formula & space group & case & theory & remark & result & expt. \\
\hline
cubic TiN(100) deposited on monoclinic As2Te3(001) & - & - & r²SCAN+rVV10 & - & minimum distance across the interface d_min 2.64 Å; interfacial dipole energy -1.80 eV & - \\
PtRu4Y5 & P4/mmm, No. 123 & - & r2SCAN & - & average Y Bader charge 1.55 e; average Ru Bader charge -1.53 e; average Pt Bader charge -1.62 e & - \\
IrSr3O6 & R-3, No. 148 & - & r²SCAN with spin–orbit coupling & - & anisotropy constant K 6.46 MJ/m³; magnetocrystalline anisotropy energy 6.4 meV per magnetic atom & - \\
C13H12O2S2 & P21, No. 4 & - & r²SCAN+rVV10 & - & average C Bader charge 0.08 e; average H Bader charge 0.07 e; average O Bader charge -1.19 e; average S Bader charge 0.26 e & - \\
Pd3HfSc2Ge3 & Amm2, No. 38 & - & r2SCAN & - & average volume per atom 17 Å³ per atom & - \\
AgPmFr2Br6 & Fm-3m, No. 225 & - & r²SCAN+rVV10 shifted to the HSE06 gap & 4f levels left out & refractive index n (λ → ∞) 1.86; optical dielectric constant 3.45; RI at 589 nm 1.90; reciprocal dispersive power 28; lowest photon energy with direct absorption coefficient α_dir ≥ 1 μm⁻¹ 4.85 eV; calculated blueshift of the absorption onset from the bandgap 0.32 eV & - \\
pre-perovskite TiPbO3 & I4/m, No. 87 & vanadium dopant on a Ti site & r²SCAN with HSE06 band edges & - & full width at half maximum of the emission band at room temperature for hole capture at charge 0 0.62 eV & - \\
amorphous Al3O3N & - & F on O's site, mean over sites & HSE06 & this method missed its lab check in oxides; a learned potential made the glass; only 1 of 6 sites gave a value & vertical trap level above the valence band edge for q = -1 → 0 1.91 eV; E_C − E_t, vertical transition -1 → 0 2.05 eV & - \\
PtNiTe2 & P3m1, No. 156 & - & r²SCAN+rVV10 & - & tellurium 5p occupation number per atom 4.1; band center ε_5p − E_F of occupied Te states -3.74 eV & - \\
Nb2ThC2 & C2/c, No. 15 & - & r2SCAN & - & magnetization M 0.0 μB per atom & - \\
NbLaO4 & P2/c, No. 13 & hole transport & r²SCAN with spin–orbit coupling & - & peak thermoelectric power factor per relaxation time at room temperature 12 ×10¹⁰ W/(m K² s); peak thermoelectric power factor per relaxation time at 600 K 25 ×10¹⁰ W/(m K² s); peak thermoelectric power factor per relaxation time at 900 K 31 ×10¹⁰ W/(m K² s) & - \\
ZnGaInO4 & P2/m, No. 10 & Zn vacancy, ordered alloy structure & PBE0 & - & metastable acceptor ionization energy (-1/0) 1.60 eV; metastable (-2/-1) defect level above the top of the valence band 1.49 eV & - \\
rock-salt SrSe & Fm-3m, No. 225 & -3.6% equibiaxial strain in (001) & mBEEF & - & average volume per atom 30 Å³ per atom & unstrained SrSe (Fm-3m): volume = 30.23 Å³/atom (diffraction) \\
Ca2SiS4 & P21, No. 4 & - & r2SCAN & - & average Ca Bader charge 1.56 e; average Si Bader charge 2.71 e; average S Bader charge -1.46 e & - \\
SnHg3S2Te2 & P3m1, No. 156 & P = 6 GPa & PBEsol & - & minimum optical phonon frequency ω_min at the Γ point (imaginary modes negative) -31.10 cm^-1 & - \\
Y5AsSe4 & Immm, No. 71 & - & r2SCAN & - & C44 24.1 GPa; C55 87.5 GPa; C66 24.5 GPa & - \\